Calculated properties

Q: What does BLYP give for Mg2SiO4 (Fd-3m) (at 5 GPa) (remark: doubtful)?
A: The hole effective mass (harmonic mean over directions) is 3.104 m_e.

When unstrained GeS (orthorhombic layered, Pnma) is measured, the hole mass is 1.59 m_e (along b, 77 K, ARPES).
Task: estimate the GLLB-SC result for orthorhombic GeS (Pnma) (-1% uniaxial strain along [001]) (remark: doubtful: the k-points may have missed a band edge, or a crossing of bands).
Answer: hole effective mass (harmonic mean over directions) 0.564 m_e

Task: estimate the DFT-PBE result for rutile MgF2 (P42/mnm) (-2% uniaxial strain along [001]).
Answer: hole effective mass (harmonic mean over directions) 3.053 m_e

Task: estimate the DFT-PBEsol result for half-Heusler TiNiSn (at 7.5 GPa).
Answer: hole effective mass (harmonic mean over directions) 0.903 m_e

Task: estimate the DFT-PBE result for B3 AlP (+3% biaxial strain in the (001) plane).
Answer: hole effective mass (harmonic mean over directions) 0.328 m_e, total energy per atom referenced to zero strain 14.03 meV atom⁻¹ and average in-plane normal stress (+ tensile, − compressive) 3.482 GPa

Q: What does DFT-PBE give for Ta2NbAsO10 (Amm2) (remark: doubtful)?
A: The hole effective mass (harmonic mean over directions) is 2.548 m_e.

Task: estimate the vdW-DF-C09 result for K2TaNbO6 (P4mm) (+2% biaxial strain in the (001) plane, other dimensions held) (remark: doubtful).
Answer: hole effective mass (harmonic mean over directions) 1.473 m_e

Task: estimate the DFT-PBEsol result for rhombohedral Cu$_2$InAlO$_4$ (#166) (remark: doubtful).
Answer: hole effective mass (harmonic mean over directions) 2.750 m_e